Simulation summary

r2SCAN+rVV10 run on Bi₆MnSe₁₀ (R3̄m, no. 166) finished: vibrational entropy at 50 K = 138 J/(mol K), vibrational entropy at 100 K = 337 J/(mol K), vibrational entropy at 200 K = 598 J/(mol K), vibrational entropy at 298 K = 762 J/(mol K), vibrational entropy at 600 K = 1054 J/(mol K), vibrational entropy at 1000 K = 1270 J/(mol K)
r²SCAN run on LiBeP (P4/nmm) finished: vibrational entropy at 50 K = 1.2 J/(mol K), vibrational entropy at 100 K = 8.4 J/(mol K), vibrational entropy at 200 K = 32.1 J/(mol K), vibrational entropy at 298 K = 53.4 J/(mol K), vibrational entropy at 600 K = 99.9 J/(mol K), vibrational entropy at 1000 K = 136.5 J/(mol K)
r²SCAN run on Ba₂Bi₂O₅ (P2₁/c, no. 14) finished: vibrational entropy at 50 K = 42.3 J/(mol K), vibrational entropy at 100 K = 108.9 J/(mol K), vibrational entropy at 200 K = 213.3 J/(mol K), vibrational entropy at 298 K = 288.0 J/(mol K), vibrational entropy at 600 K = 433.8 J/(mol K), vibrational entropy at 1000 K = 545.4 J/(mol K)
r2SCAN+rVV10 run on Cu2HgSnTe4 (I-42m) finished: vibrational entropy at 50 K = 72.8 J/(mol K), vibrational entropy at 100 K = 162.4 J/(mol K), vibrational entropy at 200 K = 283.2 J/(mol K), vibrational entropy at 298 K = 360.0 J/(mol K), vibrational entropy at 600 K = 496.8 J/(mol K), vibrational entropy at 1000 K = 598.4 J/(mol K)
r²SCAN run on KGd₂CuS₄ (Cmcm, no. 63) finished: vibrational entropy at 50 K = 29.6 J/(mol K), vibrational entropy at 100 K = 93.6 J/(mol K), vibrational entropy at 200 K = 198.4 J/(mol K), vibrational entropy at 298 K = 270.4 J/(mol K), vibrational entropy at 600 K = 404.8 J/(mol K), vibrational entropy at 1000 K = 505.6 J/(mol K)
r2SCAN+rVV10 run on BaZnTiSe₄ (P4/nbm, no. 125) finished: vibrational entropy at 50 K = 44.1 J/(mol K), vibrational entropy at 100 K = 111.3 J/(mol K), vibrational entropy at 200 K = 207.9 J/(mol K), vibrational entropy at 298 K = 272.3 J/(mol K), vibrational entropy at 600 K = 390.6 J/(mol K), vibrational entropy at 1000 K = 478.8 J/(mol K)
r²SCAN run on Hf6Co23 (Fm-3m) finished: vibrational entropy at 50 K = 61 J/(mol K), vibrational entropy at 100 K = 246 J/(mol K), vibrational entropy at 200 K = 606 J/(mol K), vibrational entropy at 298 K = 861 J/(mol K), vibrational entropy at 600 K = 1348 J/(mol K), vibrational entropy at 1000 K = 1711 J/(mol K)
r²SCAN run on CsCl-type ErZn finished: vibrational entropy at 50 K = 15.0 J/(mol K), vibrational entropy at 100 K = 39.2 J/(mol K), vibrational entropy at 200 K = 70.4 J/(mol K), vibrational entropy at 298 K = 89.8 J/(mol K), vibrational entropy at 600 K = 124.2 J/(mol K), vibrational entropy at 1000 K = 149.6 J/(mol K)
r²SCAN run on Sr₂InAlO₅ (Cmc2₁, no. 36) finished: vibrational entropy at 50 K = 13.5 J/(mol K), vibrational entropy at 100 K = 49.5 J/(mol K), vibrational entropy at 200 K = 126.9 J/(mol K), vibrational entropy at 298 K = 191.7 J/(mol K), vibrational entropy at 600 K = 329.4 J/(mol K), vibrational entropy at 1000 K = 440.1 J/(mol K)
r2SCAN+rVV10 run on W₃MoSe₄S₄ (P3m1, no. 156) finished: vibrational entropy at 50 K = 23 J/(mol K), vibrational entropy at 100 K = 84 J/(mol K), vibrational entropy at 200 K = 211 J/(mol K), vibrational entropy at 298 K = 311 J/(mol K), vibrational entropy at 600 K = 506 J/(mol K), vibrational entropy at 1000 K = 656 J/(mol K)
r2SCAN+U run on Mg₂Ta₂VO₈ (C2/c, no. 15) finished: vibrational entropy at 50 K = 12 J/(mol K), vibrational entropy at 100 K = 49 J/(mol K), vibrational entropy at 200 K = 143 J/(mol K), vibrational entropy at 298 K = 229 J/(mol K), vibrational entropy at 600 K = 420 J/(mol K), vibrational entropy at 1000 K = 577 J/(mol K)
r²SCAN run on CaBi₂O₆ (P4₂/mnm, no. 136) finished: vibrational entropy at 50 K = 16.2 J/(mol K), vibrational entropy at 100 K = 54.9 J/(mol K), vibrational entropy at 200 K = 134.1 J/(mol K), vibrational entropy at 298 K = 199.8 J/(mol K), vibrational entropy at 600 K = 338.4 J/(mol K), vibrational entropy at 1000 K = 449.1 J/(mol K)
r²SCAN run on CoNb₄S₈ (P6₃/mmc, no. 194) finished: vibrational entropy at 50 K = 16 J/(mol K), vibrational entropy at 100 K = 70 J/(mol K), vibrational entropy at 200 K = 200 J/(mol K), vibrational entropy at 298 K = 306 J/(mol K), vibrational entropy at 600 K = 516 J/(mol K), vibrational entropy at 1000 K = 679 J/(mol K)
r²SCAN run on FeNi₈ (I4/mmm, no. 139) finished: vibrational entropy at 50 K = 8.1 J/(mol K), vibrational entropy at 100 K = 54.0 J/(mol K), vibrational entropy at 200 K = 158.4 J/(mol K), vibrational entropy at 298 K = 235.8 J/(mol K), vibrational entropy at 600 K = 385.2 J/(mol K), vibrational entropy at 1000 K = 498.6 J/(mol K)
r²SCAN run on KNO3 (R3m) finished: vibrational entropy at 50 K = 17.0 J/(mol K), vibrational entropy at 100 K = 50.0 J/(mol K), vibrational entropy at 200 K = 96.0 J/(mol K), vibrational entropy at 298 K = 127.5 J/(mol K), vibrational entropy at 600 K = 193.5 J/(mol K), vibrational entropy at 1000 K = 250.5 J/(mol K) [experimental value: KNO3 (Pnma): standard entropy 133.1 J/(mol K) (298.15 K, evaluated compilation)]
r2SCAN+rVV10 run on Ag3TaTe4 (P-43m) finished: vibrational entropy at 50 K = 77.6 J/(mol K), vibrational entropy at 100 K = 166.4 J/(mol K), vibrational entropy at 200 K = 287.2 J/(mol K), vibrational entropy at 298 K = 363.2 J/(mol K), vibrational entropy at 600 K = 500.8 J/(mol K), vibrational entropy at 1000 K = 601.6 J/(mol K)
r²SCAN run on B₃AsO₆ (C2, no. 5) finished: vibrational entropy at 100 K = 35 J/(mol K), vibrational entropy at 200 K = 86 J/(mol K), vibrational entropy at 298 K = 133 J/(mol K), vibrational entropy at 600 K = 252 J/(mol K), vibrational entropy at 1000 K = 362 J/(mol K)
r²SCAN run on CrThS3 (Pnma) finished: vibrational entropy at 50 K = 17.5 J/(mol K), vibrational entropy at 100 K = 51.5 J/(mol K), vibrational entropy at 200 K = 112.5 J/(mol K), vibrational entropy at 298 K = 156.0 J/(mol K), vibrational entropy at 600 K = 239.0 J/(mol K), vibrational entropy at 1000 K = 302.0 J/(mol K)
r2SCAN+rVV10 run on BaMg₂Bi₂ (P3̄m1, no. 164) finished: vibrational entropy at 50 K = 39.0 J/(mol K), vibrational entropy at 100 K = 92.0 J/(mol K), vibrational entropy at 200 K = 165.5 J/(mol K), vibrational entropy at 298 K = 212.5 J/(mol K), vibrational entropy at 600 K = 297.5 J/(mol K), vibrational entropy at 1000 K = 361.0 J/(mol K)
r²SCAN run on NaI₃O₈ (P4̄, no. 81) finished: vibrational entropy at 50 K = 37 J/(mol K), vibrational entropy at 100 K = 102 J/(mol K), vibrational entropy at 200 K = 214 J/(mol K), vibrational entropy at 298 K = 299 J/(mol K), vibrational entropy at 600 K = 481 J/(mol K), vibrational entropy at 1000 K = 626 J/(mol K)
r2SCAN+rVV10 run on K₂PdSe₂ (Immm, no. 71) finished: vibrational entropy at 50 K = 26.5 J/(mol K), vibrational entropy at 100 K = 77.0 J/(mol K), vibrational entropy at 200 K = 150.0 J/(mol K), vibrational entropy at 298 K = 197.0 J/(mol K), vibrational entropy at 600 K = 282.5 J/(mol K), vibrational entropy at 1000 K = 346.0 J/(mol K)
r²SCAN run on CdZn₂S₃ (Cc, no. 9) finished: vibrational entropy at 50 K = 24.0 J/(mol K), vibrational entropy at 100 K = 66.0 J/(mol K), vibrational entropy at 200 K = 137.4 J/(mol K), vibrational entropy at 298 K = 189.6 J/(mol K), vibrational entropy at 600 K = 289.2 J/(mol K), vibrational entropy at 1000 K = 364.8 J/(mol K)
r²SCAN run on EuZnAsF (P4/nmm) finished: vibrational entropy at 50 K = 18.0 J/(mol K), vibrational entropy at 100 K = 52.8 J/(mol K), vibrational entropy at 200 K = 107.2 J/(mol K), vibrational entropy at 298 K = 144.0 J/(mol K), vibrational entropy at 600 K = 211.6 J/(mol K), vibrational entropy at 1000 K = 262.4 J/(mol K)
r2SCAN+rVV10 run on Ba₂MnZrSe₅ (Cmc2₁, no. 36) finished: vibrational entropy at 50 K = 55.8 J/(mol K), vibrational entropy at 100 K = 148.5 J/(mol K), vibrational entropy at 200 K = 281.7 J/(mol K), vibrational entropy at 298 K = 366.3 J/(mol K), vibrational entropy at 600 K = 520.2 J/(mol K), vibrational entropy at 1000 K = 634.5 J/(mol K)
r²SCAN run on Li2ZnGeO4 (Pc) finished: vibrational entropy at 50 K = 7.2 J/(mol K), vibrational entropy at 100 K = 28.0 J/(mol K), vibrational entropy at 200 K = 81.6 J/(mol K), vibrational entropy at 298 K = 132.8 J/(mol K), vibrational entropy at 600 K = 248.8 J/(mol K), vibrational entropy at 1000 K = 344.8 J/(mol K)
r2SCAN+U run on BaCaVO(PO₄)₂ (P2₁/c, no. 14) finished: vibrational entropy at 50 K = 21 J/(mol K), vibrational entropy at 100 K = 71 J/(mol K), vibrational entropy at 200 K = 174 J/(mol K), vibrational entropy at 298 K = 259 J/(mol K), vibrational entropy at 600 K = 452 J/(mol K), vibrational entropy at 1000 K = 616 J/(mol K)
r²SCAN run on Cu3MgScSe4 (P-43m) finished: vibrational entropy at 50 K = 46.8 J/(mol K), vibrational entropy at 100 K = 128.7 J/(mol K), vibrational entropy at 200 K = 252.0 J/(mol K), vibrational entropy at 298 K = 333.9 J/(mol K), vibrational entropy at 600 K = 486.0 J/(mol K), vibrational entropy at 1000 K = 599.4 J/(mol K)
r²SCAN run on Ca₄HoO(BO₃)₃ (Cm, no. 8) finished: vibrational entropy at 50 K = 22 J/(mol K), vibrational entropy at 100 K = 81 J/(mol K), vibrational entropy at 200 K = 212 J/(mol K), vibrational entropy at 298 K = 324 J/(mol K), vibrational entropy at 600 K = 571 J/(mol K), vibrational entropy at 1000 K = 779 J/(mol K)
r²SCAN run on CaMg₅S₆ (C2/m, no. 12) finished: vibrational entropy at 50 K = 12 J/(mol K), vibrational entropy at 100 K = 72 J/(mol K), vibrational entropy at 200 K = 209 J/(mol K), vibrational entropy at 298 K = 311 J/(mol K), vibrational entropy at 600 K = 509 J/(mol K), vibrational entropy at 1000 K = 660 J/(mol K)
r²SCAN run on KSbO3-type La₃Ir₃O₁₁ finished: vibrational entropy at 50 K = 29 J/(mol K), vibrational entropy at 100 K = 97 J/(mol K), vibrational entropy at 200 K = 238 J/(mol K), vibrational entropy at 298 K = 357 J/(mol K), vibrational entropy at 600 K = 617 J/(mol K), vibrational entropy at 1000 K = 824 J/(mol K)
r²SCAN run on Rb₂Li₂SiO₄ (P1̄, no. 2) finished: vibrational entropy at 50 K = 24.3 J/(mol K), vibrational entropy at 100 K = 65.7 J/(mol K), vibrational entropy at 200 K = 139.5 J/(mol K), vibrational entropy at 298 K = 198.9 J/(mol K), vibrational entropy at 600 K = 330.3 J/(mol K), vibrational entropy at 1000 K = 438.3 J/(mol K)
r²SCAN run on V₃Zn₂N (P4₁32, no. 213) finished: vibrational entropy at 50 K = 4.2 J/(mol K), vibrational entropy at 100 K = 26.4 J/(mol K), vibrational entropy at 200 K = 83.4 J/(mol K), vibrational entropy at 298 K = 130.2 J/(mol K), vibrational entropy at 600 K = 224.4 J/(mol K), vibrational entropy at 1000 K = 298.8 J/(mol K)